First-principles data

Crystal  Symmetry  System  Functional  Remark  Result  lab value
amorphous Al2SiO5  -  P on Si's site, mean over sites  DFT-HSE06  this method failed its lab check; a learned potential made the glass; HSE06 spreads holes too much in silica  trap level Et − Ev (+1/0) 4.91 eV; trap depth Ec − Et (+1/0) 0.83 eV; trap level Et − Ev (0/−1) 3.17 eV; trap depth Ec − Et (0/−1) 2.57 eV; trap level Et − Ev (+1/−1) 4.04 eV; trap depth Ec − Et (+1/−1) 1.70 eV  -
IrNi4Sn  C2/m  193Ir Mössbauer resonance  DFT-r2SCAN  -  Ir IS vs. Ir metal 0.26 mm/s  -
BBaF2GaO3  P6_3/m  silicon replacing boron  r2SCAN with HSE06 band edges  -  unpaired electron number in the q = +1 state 0.00; unpaired electron number in the q = 0 state 1; unpaired electron number in the q = -1 state 0.00  -
In4IrLa  Pmma  (0 0 1) surface plane, 7.4 Å thin film  vdW-DF-C09  doubtful: it includes the strain energy of another functional's geometry  surface formation energy 1.21 J/m2  -
Ba4BiPO  I4mm  -  r2SCAN+rVV10  -  elastic modulus c11 63.9 GPa; elastic modulus c12 29.8 GPa; elastic modulus c13 22.5 GPa; elastic modulus c33 66.5 GPa; elastic modulus c44 16.7 GPa; elastic modulus c66 24.2 GPa  -
SnS(100) (Pnma) covered by GaAs(110) (F-43m)  -  -  r2SCAN+rVV10  -  work of separation W_sep 0.333 J/m2; shortest interatomic distance across the interface 2.35 angstrom; interfacial dipole shift 0.999 eV  -
AuSb2Ti6  P-62m  -  DFT-r2SCAN  -  orbital-resolved DOS at EF for Ti 3d (eV⁻¹ per Ti atom) 1.01; orbital-resolved DOS at EF for Au 5d (eV⁻¹ per Au atom) 0.11; orbital-resolved DOS at EF for Sb 5s (eV⁻¹ per Sb atom) 0.004; orbital-resolved DOS at EF for Sb 5p (eV⁻¹ per Sb atom) 0.047  -
CNi6Sc2  P4/mmm  -  DFT-r2SCAN  -  optical dielectric constant (real part, 633 nm) -5.6; imaginary part of the dielectric function at 633 nm 25  -
Ca5Ge3O11  P-1  Ca on Ge's site, site 2i at 0.45 0.43 0.27  r2SCAN with HSE06 band edges  further charges may be stable  trap level Et − Ev (+3/+2) 0.29 eV; trap depth Ec − Et (+3/+2) 4.90 eV; trap level Et − Ev (+2/+1) 1.38 eV; trap depth Ec − Et (+2/+1) 3.81 eV; trap level Et − Ev (−1/−2) 2.78 eV; trap depth Ec − Et (−1/−2) 2.41 eV  -
Ge2O7SrZr  C2  nitrogen replacing oxygen (site 3 of 4), site fraction 1/21  r2SCAN+D3(BJ)-ATM  doubtful  computed largest spacing between adjacent energy levels near the Fermi level 2.283 eV  -
AsKO5Th  C2/c  -  DFT-r2SCAN  -  energy above hull (E_hull) 88 meV per atom; energy of cohesion 5.56 eV atom⁻¹; ρ_calc 5.07 g/cm³; SOC-corrected formation energy -2.581 eV atom⁻¹  -
Cs2O8P2Ti  P2_12_12_1  -  DFT-r2SCAN  -  CBM effective mass 12.00 m₀  -
CaNO2Ta  P2_1/c  -  DFT-r2SCAN  -  energy above hull (E_hull) 51 meV per atom; energy of cohesion 6.72 eV atom⁻¹; ρ_calc 7.27 g/cm³; SOC-corrected formation energy -2.618 eV atom⁻¹  -
BiCsNb2O7  Pmc2_1  evaluated at temperature T = 300 K  DFT-r2SCAN  -  κL ∥ a (within one 100 nm grain) 0.76 W/(m·K); b-axis lattice thermal conductivity of a single 100 nm grain 1.9 W/(m·K); phonon thermal conductivity in the c direction inside one 100 nm grain 1.9 W/(m·K)  -
tetragonal Ge3Nb5  -  -  rev-vdW-DF2  -  density of states within about 0.4 eV of the Fermi energy 0.457 states/eV per atom  -
glassy In0.73Ga0.27O1.5  -  -  r2SCAN+rVV10  a learned potential made the glass  constant-volume specific heat (harmonic approximation, 500 K) 0.446 J/(g K); constant-volume specific heat (harmonic approximation, 600 K) 0.459 J/(g K)  -
Ba3O5Si  P-43m  -  DFT-r2SCAN  -  maximum polar-mode LO frequency ωLO 914 cm^-1  -
GeScTe  P4/nmm  -  DFT-r2SCAN  -  wavelength of the dip in reflectivity 610 nm; minimum reflectance of the dip 40 %  -
HfNbNi6  P-6m2  -  DFT-r2SCAN  -  ρλ product along the least favorable axis 28.8 ×10⁻¹⁶ Ω m²  -
Co3HfMn3Ru  R-3m  -  DFT-r2SCAN  -  incompressibility 181 GPa  -
Ca3SnH2  Cmcm  -  DFT-r2SCAN  -  centroid of the Ca-projected phonon DOS 162 cm^-1; centroid of the Sn-projected phonon DOS 86 cm^-1; centroid of the H-projected phonon DOS 983 cm^-1  -
argutite (GeO2)  -  -2% [110] uniaxial strain  DFT (LDA)  -  lowest zone-centre optic mode frequency (negative when imaginary) 144.2 cm^-1; average ε∞ 4.285; orientationally averaged refractive index in the long-wavelength limit 2.070  unstrained GeO2 (P42/mnm): electronic permittivity = 4.1 (in the basal plane); unstrained GeO2 (tetragonal, rutile, P42/mnm): refractive index = 2.05
LiBH3  C2/m  -  DFT-r2SCAN  -  incompressibility 32 GPa  -
N4Nb2TaTi  P4mm  -  PET-OMat-S (machine-learned potential)  -  lowest zone-centre optic mode frequency (negative when imaginary) 80.85 cm^-1  -